Computed values

1. HgZnSTe (I212121), -0.75% uniaxial strain along [001]: vdW-DF3-opt2 mean atomic volume 27.0 Å³/atom
2. BaPt2CuGa4 (R-3m): r²SCAN average volume of barium atoms by Bader partitioning 28.7 Å3, average volume of platinum atoms by Bader partitioning 24.3 Å3, average volume of copper atoms by Bader partitioning 11.9 Å3, average volume of gallium atoms by Bader partitioning 16.2 Å3
3. Mg2TaNi3Bi3 (Cc): r²SCAN average Mg Bader charge 1.60 e, average Ta Bader charge 1.22 e, average Ni Bader charge -0.88 e, average Bi Bader charge -0.58 e
4. 2H-WSe2 (P63/mmc), Nb on W's site next to a vacancy of W: HSE06 (remark: at or just beyond a band edge in HSE06) (+/0) thermodynamic transition level above the valence band edge -0.06 eV, (+/0) thermodynamic transition level below the conduction band edge 1.51 eV
5. Li2C2N2TeSe (P3m1): r²SCAN mean atomic volume 26.0 Å³/atom
6. TlIn2NpCl6 (C2/m): r2SCAN+rVV10 energy above the convex hull 94 meV/atom, cohesive energy 3.62 eV per atom, mass density 4.44 g/cc, formation energy with SOC -1.528 eV per atom
7. LiNbO3-type NiTiO3: r2SCAN+U and HSE06 (remark: signs depend on the cell's orientation) piezoelectric constant d15 30.1 pC/N, piezoelectric constant d22 6.0 pC/N, piezoelectric constant d31 0.2 pC/N, piezoelectric constant d33 4.8 pC/N
8. hexagonal GaP, +1% biaxial strain in the (11-20) plane: MS-B86bl mean atomic volume 21.0 Å³/atom [experimental value: unstrained GaP (F-43m): volume 20.24 Å³/atom (diffraction)]
9. SrPdZn2 (R3m): r²SCAN absolute value of eQV_zz/h at the palladium nucleus 153 MHz, highest Pd NQR frequency 45.8 MHz
10. CdIn2GeN4 (I-42m), at 600 K: r²SCAN κL ∥ a (within one 100 nm grain) 8.2 W/(m K), b-axis lattice thermal conductivity of a single 100 nm grain 8.2 W/(m K), lattice thermal conductivity κL of an individual 100 nm crystallite along the c axis 7.2 W/(m K)
11. Sr3(SeO3)2Cl2 (C2): r²SCAN Se 4p electron count per atom (filled states) 2.1, Se 4p-band center vs. VBM (occupied states) -4.77 eV, Cl 3p electron count per atom (filled states) 5.8, Cl 3p-band center vs. VBM (occupied states) -1.88 eV, O 2p electron count per atom (filled states) 5.0, O 2p-band center vs. VBM (occupied states) -2.48 eV
12. Sr2MnSnCl8 (P2/m): r2SCAN+U+rVV10 shifted to the HSE06 gap refractive index in the long-wavelength limit 1.82, optical dielectric constant 3.31, refractive index at a wavelength of 589 nm 1.86, optical birefringence (λ → ∞) 0.077, birefringence Δn at 589 nm 0.085, Abbe no. 24
13. Fe2CoAl (Immm), (011)-oriented surface, outermost layer a half-occupied layer of Al, subsurface Fe: r²SCAN surface energy 2.45 J m⁻²
14. PdAg (C2/m): r²SCAN (ρλ)_max (worst transport axis) 16.8 ×10⁻¹⁶ Ω m²
15. BaZn(SeO3)2 (P21/c): r²SCAN mean Ba on-site force constant 82 N/m, mean Zn on-site force constant 172 N/m, mean Se on-site force constant 566 N/m, mean O on-site force constant 227 N/m
16. Sm6OsO12 (R-3): r²SCAN (remark: 4f moments left out; the magnetic order is undecided) net spin moment 0.11 μB/atom
17. junction between GaN and In0.1875Al0.625Ga0.1875N, pseudomorphic on GaN(0001): HSE06 + SOC calculated band gap of GaN 3.223 eV, calculated band gap of In0.1875Al0.625Ga0.1875N 3.664 eV
18. Rb2MgAt4 (I4/mmm): r2SCAN+rVV10 electron band mass 0.31 m_e
19. ordered Sn0.75Ge0.25S (Pm): r2SCAN+rVV10 and r2SCAN effective longitudinal optical phonon frequency 32 meV
20. Li2CuHfO4 (I-4m2): r²SCAN E_f -2.39 eV per atom
21. TlSe-type TlInTe2, at 3 GPa: r²SCAN minimum optical phonon frequency ω_min at the Γ point (imaginary modes negative) 29.96 cm-1, average κL at 300 K 0.939 W/(m K), κ_lat ⊥ c at 300 K 0.649 W/(m K), c-axis phonon thermal conductivity κph at T = 300 K 1.519 W/(m K), direction-averaged lattice contribution to the thermal conductivity at 300 K with every element isotopically pure 0.943 W/(m K) [experimental value: TlInTe2 (I4/mcm) at ambient pressure: thermal conductivity 0.46 W/(m K) (303 K, lattice part), thermal conductivity 0.5 W/(m K) (295 K)]
22. Li2PdAl (F-43m): r²SCAN second-order elastic constant C11 94.8 GPa, second-order elastic constant C12 62.5 GPa, second-order elastic constant C44 51.8 GPa
23. CuAu-type In0.5Ga0.5As, n-type carriers: HSE06 + SOC Seebeck coefficient (1e+18 cm⁻³ doping, 900 K) -257 μV/K, Seebeck coefficient (1e+19 cm⁻³ doping, 900 K) -118 μV/K
24. C2H4O (P21/c): r2SCAN+rVV10 K0 12 GPa